When Ag1 Cu2 F5 in Cmcm is calculated with DFT (r2SCAN), the distance to the convex hull is 38 meV per atom, the E_coh is 3.52 eV/atom and the density is 5.36 g/cm^3. When Ni2 Pd1 Sc4 Zn1 in R3̄m is calculated with DFT (r2SCAN), the size of the Pd NMR quadrupolar coupling C_Q is 7.37 MHz, the highest nuclear quadrupole resonance frequency of palladium is 2.21 MHz, the zz component of the Zn electric-field-gradient tensor in its principal axis system is -0.21 ×10²¹ V/m², the EFG asymmetry parameter η at the Zn site is 0.00, the size of the Zn NMR quadrupolar coupling C_Q is 0.614 MHz and the highest nuclear quadrupole resonance frequency of zinc is 0.184 MHz. When the (023) surface of Pd5Ge in C2/m (ending in PdGe over 8 Pd) is calculated with DFT (r2SCAN), the surface energy γ is 1.4 J m-2. We ran HSE12s on As2 Ga5 N2 Sb1 in R3m ((0001) in-plane biaxial strain of +2%, no out-of-plane cell relaxation) and found that its strain energy is 8.965 meV per atom and its ⟨σ_∥⟩ (tension positive) is 3.612 GPa. When Cr1 I1 Se1 in Cmcm is calculated with r2SCAN+rVV10, the volume per atom is 29 Å³ per atom. We ran r2SCAN+rVV10 with HSE06 band edges on F-43m ZnSe(110) on Pm-3m SrZrO3(110) and found that its valence band step from SrZrO₃ to ZnSe is 2.32 eV and its conduction band step from SrZrO₃ to ZnSe is -0.186 eV. When ordered Mg₀.₅Zn₀.₅O in R3m is calculated with ωB97X, the computed minimum direct band gap is 8.369 eV. In experiments on Mg0.5Zn0.5O (alloy, P63mc), the band gap is 4.5 eV (film). When Cd3 Ni1 (101) in P4₂/mnm (spin polarization neglected) is calculated with DFT (r2SCAN), the surface energy γ is 0.9 J m-2. When Co2 Fe1 Zn1 in Fm3̄m is calculated with HISS, the softest optical mode frequency at q = 0 (negative if unstable) is 201.4 1/cm. When Li6 Lu1 P4 Y1 in C2/m is calculated with DFT (PBEsol), the modulus of rigidity (Hill average) is 57.35 GPa, the Hill Young's modulus E_H is 133.3 GPa, the Hill-averaged Poisson ratio is 0.163, the polycrystalline longitudinal elastic wave velocity v_l is 6.054 km s⁻¹, the isotropic aggregate V_S is 3.844 km s⁻¹ and the elastic Debye temperature θ_D is 506.8 K. We ran DFT (r2SCAN) on In1 Ir1 O8 Sc2 in Cmmm and found that its average net Bader charge per Sc atom is 2.13 e, its average net Bader charge per In atom is 2.00 e, its average net Bader charge per Ir atom is 2.48 e and its average net Bader charge per O atom is -1.09 e. When Nd4 S12 Si3 in R3c (at a temperature of 300 K) is calculated with DFT (r2SCAN), the cubic-to-harmonic force ratio in percent at classical thermal displacements is 16, the percentage contribution of four-phonon processes to the scattering of heat-carrying phonons is 21 and the tunnelling contribution as a percentage of thermal conductivity is 42. When mobile holes (h⁺) in dicesium disulfide in Immm is calculated with HSE06 + spin-orbit coupling, the maximum power factor per unit relaxation time (PF/τ) at 300 K is 4.9 ×10¹⁰ W/(m K² s), the maximum power factor per unit relaxation time (PF/τ) at 600 K is 12 ×10¹⁰ W/(m K² s) and the maximum power factor per unit relaxation time (PF/τ) at 900 K is 17 ×10¹⁰ W/(m K² s). When hexagonal iron monogermanide is calculated with PBE0, the magnetic moment per atom is 1.3 Bohr magnetons per atom. Measurements on FeGe (cubic B20, P213) find a saturation moment per atom of 0.5 μB. We ran DFT (r2SCAN) on Ge3 Mg2 O8 in C2/m and found that its r2SCAN Boltzmann-transport lattice thermal conductivity κ_l along the best-conducting direction at 300 K is 24.35 W m⁻¹ K⁻¹. We ran hybrid DFT (HSE06) on Y2In2AlN5 in R-3m and found that its volume per atom is 12 Å³ per atom. When Al2 Mn1 U1 in Cmcm is calculated with DFT (r2SCAN), the avg. Bader vol. (U) is 22.1 Å3, the avg. Bader vol. (Mn) is 19.6 Å3 and the avg. Bader vol. (Al) is 13.5 Å3. We ran GAM on monoclinic nickel diphosphide (biaxially strained by -1.5% in the (010) plane) and found that its softest optical mode frequency at q = 0 (negative if unstable) is 120.7 1/cm. We ran DFT (r2SCAN) on Fe2 O9 Tc2 Zn2 in P3̄c1 and found that its K_0 is 206 GPa. We ran r2SCAN+rVV10 on Ag1 Bi3 La5 in P6₃/mcm and found that its total DOS at the Fermi energy calculated with SOC is 0.93 per eV per atom. When Cu1 K2 Nb1 S4 in Fddd is calculated with r2SCAN+rVV10, the sulfur 3p band centre (filled states only, valence band top at zero) is -2.79 eV. When HgCd4Se5 in R3m is calculated with strained cells' levels (r2SCAN, without spin-orbit coupling), the hole deformation potential Ξ_h is 2.3 eV. When C2 N3 Ti2 W3 in P3m1 is calculated with DFT (PBEsol), the softest optical mode frequency at q = 0 (negative if unstable) is 77.91 1/cm. We ran hybrid DFT (HSE06) on interstitial oxygen in Hf3 O8 Sr2 in C2/m and found that its (+2/+1) CTL above the VBM is 0.70 eV, its (+2/+1) CTL below the CBM is 5.25 eV, its (+1/0) CTL above the VBM is 0.90 eV, its (+1/0) CTL below the CBM is 5.05 eV, its (0/-1) CTL above the VBM is 2.87 eV and its (0/-1) CTL below the CBM is 3.08 eV.